Computed values

AlCa₃P₃ (Pnma, No. 62), Li(Ca) center, Wyck. 4c, x/a = 0.27, y/b = 0.25, z/c = 0.29 by r2SCAN with HSE06 band edges => zero-phonon line energy E_ZPL for capture of an electron by the defect with charge 0 1.20 eV, E_rel (e⁻ capture at q = 0) 0.30 eV, mean energy of the phonons coupled to electron capture by a center of charge 0 34 meV, lower limit on the Huang–Rhys factor for electron capture by a center of charge 0 9.0, classical barrier for nonradiative electron capture in the 0 charge state 0.67 eV, emission maximum assuming radiative electron capture by a center of charge 0 0.90 eV
BiO₆Pb₂Ru (P2₁/c, No. 14) by SevenNet-l3i5 (machine-learned potential) (remark: not the ground state; without LO-TO splitting) => highest Γ-point phonon frequency 584 1/cm
MoNiTi₃ (Cmcm, No. 63) by r²SCAN => unscreened Drude plasma energy 2.93 eV, lowest principal unscreened plasma frequency 2.01 eV, lowest plasmon frequency 10.38 eV, plasmonic quality factor −ε_1/ε_2 at 633 nm 0.11, α_s (opaque sample) 36 %, visible light transmittance of a 10 nm film 15 %
I₆K₂Te (P2₁/c, No. 14), Ba(K) center by r2SCAN+rVV10 with HSE06 band edges (remark: further charges may be stable) => number of unpaired spins in charge state +1 0.00, number of unpaired spins in charge state 0 1
AlCa₂Pt₇Si₃ (I4̄m2, No. 119) by r²SCAN => free-carrier plasma frequency 3.24 eV, Fermi-surface rms average of v_F 5.55 ×10⁵ m/s, product of resistivity and mean free path 26.6 ×10⁻¹⁶ Ω m², ħω_p,min 1.61 eV, maximum plasma frequency 3.80 eV, product of bulk resistivity and mean free path (ρ_0λ) along the optimal axis 19.4 ×10⁻¹⁶ Ω m²
Ti5FeZn4 (P4/mmm) by r²SCAN => EFG V_zz (Fe) 0.05 ×10²¹ V/m², EFG asymmetry parameter η at the Fe site 0.00
MoO₃ (Pbcm, No. 57) by r²SCAN => mean atomic volume 14.2 Å^3/atom [lab value: MoO3 (Pnma): volume 12.68 Å³/atom (diffraction)]
Ga₂La₄Sn₅ (P2/m, No. 10) by r²SCAN => DOS at E_F 0.30 per eV per atom